Simulation summary

At the r2SCAN+rVV10 level, Rb3Ca2CuCl9 (C2/m) shows a calculated E$_g$ of 0.67 eV.
According to HSE, Sb$_4$N$_6$S (#58) has a calculated E$_g$ of 1.75 eV.
At the HSE level, rock-salt CsH (Fm-3m) shows a calculated E$_g$ of 3.27 eV. Experimentally, it has a band gap of 4.4 eV (at zero pressure).
According to HSE06@PBE, a sheet of ZrS2 (on the lattice of SnS2) has a calculated E$_g$ of 2.18 eV.
At the HSE level, BiErO$_3$ (#161) (remark: 4f levels left out) shows a calculated E$_g$ of 4.22 eV.
According to r2SCAN-L, Nb2PtPd3 (Pmm2) (+1.5% biaxial strain in the (100) plane) has a calculated E$_g$ of 0.00 eV.
According to HSE, Au2As (Immm) has a calculated E$_g$ of 0.00 eV.
According to revTPSS, Sc2CuAl3 (P3m1) has a calculated E$_g$ of 0.00 eV.
At the HSE level, NbLuO$_4$ (#13) shows a calculated E$_g$ of 4.97 eV.
At the r²SCAN level, antiperovskite Nd3SnN (No. 221) (remark: 4f levels left out) shows a calculated E$_g$ of 0.00 eV.
At the r2SCANh+SOC level, ordered Ge$_{0.875}$Si$_{0.125}$ (#160) shows a calculated E$_g$ of 0.92 eV.
At the HSE level, the RuNbP(001) surface (#62) (7.1 Å thin film) shows a calculated E$_g$ of 0.00 eV.
According to HISS+SOC, SnThTl$_2$S$_4$ (#10) has a calculated E$_g$ of 1.35 eV.
At the HSE level, ZnSc4Se2S (P2/m) shows a calculated E$_g$ of 0.00 eV.
At the HSE level, Sn$_2$La$_3$O (#62) shows a calculated E$_g$ of 0.00 eV.
According to HSE, Pb$_7$S$_5$Se$_2$ (#160) has a calculated E$_g$ of 1.54 eV.
At the HSE level, ZnSr$_2$GeSi$_2$ (#194) shows a calculated E$_g$ of 0.00 eV.
At the HSE level, KPbC$_2$O$_6$ (#15) shows a calculated E$_g$ of 0.00 eV.
At the r²SCAN level, GaZnNi$_4$ (#12) shows a calculated E$_g$ of 0.00 eV.
According to HSE, C4H6NiO6 (P21/c) has a calculated E$_g$ of 5.76 eV.
According to B1WC, ordered In$_{0.5}$Ga$_{0.25}$Al$_{0.25}$P (#121) has a calculated E$_g$ of 2.15 eV. Measurements on In0.5Ga0.25Al0.25P (alloy, F-43m) find a band gap of 2.25 eV (disordered alloy, at direct-indirect crossover composition).
At the HSE03 level, ordered In$_{0.75}$Al$_{0.25}$P$_{0.75}$As$_{0.25}$ (#6) (fixed In$_3$AlP$_3$Sb cell) shows a calculated E$_g$ of 1.00 eV.
At the AM05 level, CdB2Te4 (I422) shows a calculated E$_g$ of 0.00 eV.
According to HSE, a random alloy of Y$_{1.25}$Gd$_{0.75}$WO$_6$ (#19) has a calculated E$_g$ of 4.97 eV.
According to SG4, wurtz-stannite GaCd$_2$AgSe$_4$ has a calculated E$_g$ of 0.47 eV. When it is measured, the band gap is 1.7 eV (293 K, optical absorption edge).
At the HSE level, MnNi$_2$S$_4$ (#74) shows a calculated E$_g$ of 0.00 eV.
According to GW (G0W0@r2SCAN), tri-α-PbO2-type Ta$_2$ZnO$_6$ has a calculated E$_g$ of 5.03 eV. Measurements on it find a band gap of 4.36 eV.
According to HSE, LiUF5 (I41/a) has a calculated E$_g$ of 3.34 eV.
At the HSE level, delta-SrSiO$_3$ shows a calculated E$_g$ of 6.19 eV.
At the r2SCAN+U level, NiTiP$_2$O$_8$ (#11) shows a calculated E$_g$ of 3.11 eV.
At the HSE level, Pu2NBr3 (C2/m) shows a calculated E$_g$ of 1.54 eV.
According to r2SCAN+U, MoZnNaF$_6$ (#163) has a calculated E$_g$ of 4.17 eV.